Calculated properties

Compound & Space group & System & Theory & Remark & Result & experiment \\
\hline
triclinic LaMnN$_3$ & P$\bar{1}$, triclinic & - & r2SCAN & - & bulk elastic modulus 102 GPa & - \\
orthorhombic PtTe$_2$ & Cmcm, orthorhombic & - & r2SCAN+rVV10 & - & ρλ along the worst axis 72.8 ×10⁻¹⁶ Ω m² & - \\
tetragonal Ti$_2$Cd & I4/mmm, tetragonal & - & r2SCAN+rVV10 & doubtful: it includes the strain energy of another functional's geometry & formation energy -0.10 eV per atom & - \\
trigonal Sn$_3$Se$_4$Te$_2$ & P3m1, trigonal & at a pressure of 1 GPa & r2SCAN+D3(BJ) & - & lowest optical-branch frequency at the BZ center (negative for an imaginary mode) 19.74 1/cm & - \\
tetragonal Ba$_3$ZrS$_5$ & I4/mcm, tetragonal & - & r2SCAN+rVV10 & - & nearest-neighbour Zr–S distance 2.37 Å; nearest-neighbour Ba–S distance 3.06 Å & - \\
amorphous Si$_{12}$Te$_{88}$ & - & - & r2SCAN+rVV10 & a learned potential made the glass & harmonic specific heat at 100 K 0.170 J/g·K; harmonic specific heat at 150 K 0.189 J/g·K; harmonic specific heat at 200 K 0.199 J/g·K; harmonic specific heat at 250 K 0.204 J/g·K; harmonic specific heat at 300 K 0.207 J/g·K; harmonic specific heat at 400 K 0.211 J/g·K & - \\
orthorhombic GaAlPSb & Pmm2, orthorhombic & - & TM & - & hole effective mass (harmonic mean over directions) 0.198 m0 & - \\
HfZr3C2 & P-6m2 & - & r2SCAN & - & total magnetic moment per atom 0.00 μB/atom & - \\
orthorhombic Ti$_3$Si & Cmcm, orthorhombic & - & r2SCAN & - & stiffness coefficient c$_{11}$ 198 GPa; stiffness coefficient c$_{12}$ 93.7 GPa; stiffness coefficient c$_{13}$ 97.6 GPa; stiffness coefficient c$_{22}$ 243 GPa; stiffness coefficient c$_{23}$ 78.2 GPa; stiffness coefficient c$_{33}$ 265 GPa & - \\
NaGaTe2 & I-42d & - & r2SCAN+rVV10 & - & volumetric mass density 4.39 g cm⁻³; E$_{coh}$ per atom 2.98 eV per atom & - \\
hexagonal SrPd$_3$Au$_2$ & P6/mmm, hexagonal & - & SCAN & - & D(E) averaged from about 0.2 eV below to about 0.2 eV above E$_F$ 0.581 states/eV per atom & - \\
Fm-3m PrH2(111) on R-3m KPrTe2(10-11), fit 4 & - & - & r2SCAN+rVV10 & this method failed a lab check: work of separation & work of interfacial separation 0.560 J m⁻² & - \\
Mo$_{0.25}$W$_{0.75}$Se$_2$ & P6$_3$/mmc, hexagonal & random substitutional alloy & HSE06 & - & bandgap calculated with spin–orbit coupling (SOC) 1.42 eV; calculated smallest direct band-gap energy E$_g$,dir 1.89 eV; calculated bowing constant of the band gap 0.02 eV & - \\
HgZr2Br4 & C2/m & - & r2SCAN+rVV10 & - & energy above the convex hull 81 meV per atom; E$_{coh}$ per atom 3.88 eV per atom; volumetric mass density 5.55 g cm⁻³; ΔE$_f$ with SOC -1.203 eV per atom & - \\
amorphous Ge34Te35Se31 & - & - & r2SCAN+rVV10 & a learned potential made the glass; this method failed its lab check; its conductivities tend to be low & diffuson thermal conductivity (Allen-Feldman) at 300 K 0.138 W m-1 K-1; thermal diffusivity (300 K) 0.110 mm²/s & - \\
TaCoRuZn & F-43m & - & r2SCAN & - & total magnetic moment per atom 0.00 μB/atom & - \\
tetragonal AgIn$_6$Bi & P4/mmm, tetragonal & - & BLYP & doubtful: it includes the strain energy of another functional's geometry & formation energy 0.11 eV per atom & - \\
black dioptase (CuSiO$_3$) & R$\bar{3}$, rhombohedral & - & r2SCAN & - & cell volume per atom 15.6 Å3/atom & volume = 15.50 Å³/atom (diffraction) \\
MgRu6Ga5 & Immm & - & r2SCAN & - & d ln M/d ln V 4.70; hydrostatic bulk modulus 196 GPa & - \\
Im-3m Nb(110) on Ia-3 La2O3(110) & - & - & r2SCAN+rVV10 & - & shortest interfacial contact distance 2.01 Å; interface dipole Δ 3.51 eV & - \\
tetragonal Ra$_2$MnPaO$_6$ & I4/mmm, tetragonal & - & HSE06 & - & magnitude of the largest Mn magnetic moment within atomic spheres 3.37 Bohr magnetons & - \\
orthorhombic Ru$_3$Ir$_5$ & Pmm2, orthorhombic & - & r2SCAN & - & unscreened Drude plasma frequency ħω_p 6.96 eV; minimum unscreened ħω_p over polarizations 5.92 eV; negative of the ratio of the real to the imaginary part of the permittivity at 633 nm 0.07; percentage of solar radiation absorbed by an opaque slab 27 %; light transmittance τ$_v$ of a 10 nm layer 9 %; width of the hyperbolic frequency range 0.00 eV & - \\
Ba2Zn2ClF7 & P21/m & - & r2SCAN & - & stiffness coefficient c$_{46}$ -3.6 GPa & - \\
cubic Pt$_7$Al & Fm$\bar{3}$m, cubic & - & HSE06 & doubtful: it includes the strain energy of another functional's geometry & formation energy -0.41 eV per atom & - \\